Simulation summary

La7Rh5 [C2/m] by r2SCAN meta-GGA -> density 7.49 g/cm^3, decomposition energy (negative if stable) 36 meV per atom, cohesive energy 5.25 eV per atom, N(EF) 0.65 per eV per atom
Pb2Pd(SeO3)2Cl2 [P21/c] by r2SCAN meta-GGA -> Fröhlich polaron constant α of conduction electrons 4.43, electron polaron binding energy Ep 131 meV, electron-polaron mass m_pol 4.4 mₑ, Fröhlich α (holes) 4.48, hole polaron binding energy 133 meV, m* (hole polaron) 4.6 mₑ
Zn2GaPN4 [I-4] by HSE06 hybrid DFT -> calculated band gap Eg 3.88 eV
RhPdCuAl [F-43m] by r2SCAN meta-GGA -> average partial charge on rhodium by Bader partitioning -1.15 e, average partial charge on palladium by Bader partitioning -0.98 e, average partial charge on copper by Bader partitioning 0.19 e, average partial charge on aluminum by Bader partitioning 1.94 e
amorphous LaAlO3, N on O's site by HSE06 hybrid DFT (remark: this method missed its lab check; a learned potential made the glass; only 3 of 6 sites gave a value) -> SD of vertical charge transition level from E_VBM across defect sites (q: 0 → +1) 0.18 eV
triclinic NaTiSi2O6, absolute temperature 600 K by r2SCAN+U -> third- to second-order force ratio F3/F2 in percent at classical thermal displacements 20, percentage share of four-phonon interactions in the scattering of heat-conducting phonons 14, 100 × κC/(κP + κC) 27
PbHg2UO6 [R-3] by r2SCAN meta-GGA -> calculated lowest direct energy gap with spin–orbit effects 1.42 eV
MnCoGe [P3m1] by r2SCAN meta-GGA -> magnetic moment 0.00 μB/atom [experiment: MnCoGe (Pnma): saturation moment per atom 1.387 μB (polycrystal, 5 K, SQUID magnetometry)]